| formula | space group | system | lab value | functional | remark | result |
|---|---|---|---|---|---|---|
| SiS2 | P21/c | free-standing 2D crystal, 2 monolayers | - | PBE+D3 | - | cleavage energy 0.30 J/m² |
| scheelite-type RbIO4 | - | - | volume = 19.04 Å³/atom (diffraction) | r2SCAN meta-GGA | - | volume 19.1 Å³ per atom |
| HfSn2S6 | P-31m | - | - | r2SCAN+rVV10 | - | density 4.84 g/cm³; energy above competing phases 68 meV/atom; cohesive energy 4.45 eV/atom |
| NbCu2Ir | P4/mmm | - | - | DFT-LDA | - | energy of formation -0.02 eV per atom |
| Mn4Sb2Te | I-4m2 | - | - | r2SCAN+rVV10 | - | density 5.23 g/cm³; energy above competing phases 87 meV/atom; cohesive energy 3.35 eV/atom |
| CsAgMnF6 | Imma | - | - | PBE+U | - | lattice constant a 7.678 Å; lattice constant b 7.925 Å; lattice constant c 10.51 Å |
| wurtzite CdTe | - | - | CdTe (F-43m): thermal conductivity = 7.5 W/(m K) (300 K), thermal conductivity = 0.06 W/(cm K), or 6 W/(m K) (298 K, approximate value) | PET-OMat-S (machine-learned potential) | - | mean lattice thermal conductivity at 300 K 4.549 W/(m K); lattice thermal conductivity across the c axis at 300 K 4.358 W/(m K); lattice thermal conductivity along the c axis at 300 K 4.931 W/(m K); mean lattice thermal conductivity at 300 K with a single isotope of each element 4.616 W/(m K) |
| Zr3In4 | P4/mbm | - | - | r2SCAN meta-GGA | - | density 7.31 g/cm³; energy above competing phases 183 meV/atom; cohesive energy 4.05 eV/atom; states at Fermi level 0.79 per eV per atom |
| NaH4BO4 | Cc | - | - | DD-r2SCANH | - | excess of the least direct gap over the band gap by DD-r2SCANH 0.04 eV |
| KVWCl6 | R3 | - | - | r2SCAN+U+rVV10 | - | largest atomic moment 2.46 μB; magnetisation 0.00 T; lead of parallel spins over the best other order -20 meV per magnetic atom |
| Ir2SiS3 | P21 | - | - | r2SCAN meta-GGA | - | density 9.11 g/cm³; energy above competing phases 11 meV/atom; cohesive energy 5.24 eV/atom |
| YbMg4S5 | R-3m | temperature: 300 | - | r2SCAN meta-GGA | - | share of the heat-carrying phonons' scattering that is by four-phonon collisions at 300 K by the Boltzmann equation in r2SCAN 12 %; free path beyond which half of the heat is carried at 300 K by the Boltzmann equation in r2SCAN 10.1 nm |
| NaFe2O2N | P21 | - | - | r2SCAN meta-GGA | - | density 3.93 g/cm³; energy above competing phases 51 meV/atom; cohesive energy 4.67 eV/atom |
| Ga2AlAs3 | P1 | Si_Al defect (site 1 of 2), 1 of 4 replaced | - | GGA-PBEsol | doubtful | substitution energy 1.42 eV |
| alpha-Ta2C | P-3m1 | - | - | PET-MAD-S 1.6 (machine-learned potential) | - | lowest optical phonon at the zone centre (negative if imaginary) 109.4 cm⁻¹ |
| LaCuTeSe | P3m1 | - | - | r2SCAN meta-GGA | - | calculated band gap 1.38 eV |